{"formula": "monoclinic dicalcium silicate", "sg": "No. 14", "xc": "DFT (r2SCAN)", "cell volume per atom [Å3/atom]": 13.5, "experimental value": "volume 12.32 Å³/atom (diffraction)"}
{"formula": "BaSe", "sg": "Pm-3m", "case": "(211) surface, ending in BaSe over BaSe, from the bulk band edges", "xc": "hybrid DFT (HSE06)", "E_vac − E_CBM [eV]": 2.37, "experimental value": "BaSe (cubic, Fm-3m): surface electron affinity 0.95 eV (298 K)"}
{"formula": "orthorhombic ordered InP0.6As0.4", "sg": "No. 44", "xc": "PET-MAD-S 1.6+D3(BJ) (machine-learned potential)", "cell volume per atom [Å3/atom]": 26.4}
{"formula": "orthorhombic As2 Ca1 Sr2", "sg": "No. 72", "case": "n-type conduction", "xc": "r2SCAN + spin-orbit coupling", "largest ratio of power factor to scattering time at room temperature with a thermopower of at least 100 μV/K in magnitude [×10¹⁰ W/(m K² s)]": 8.4}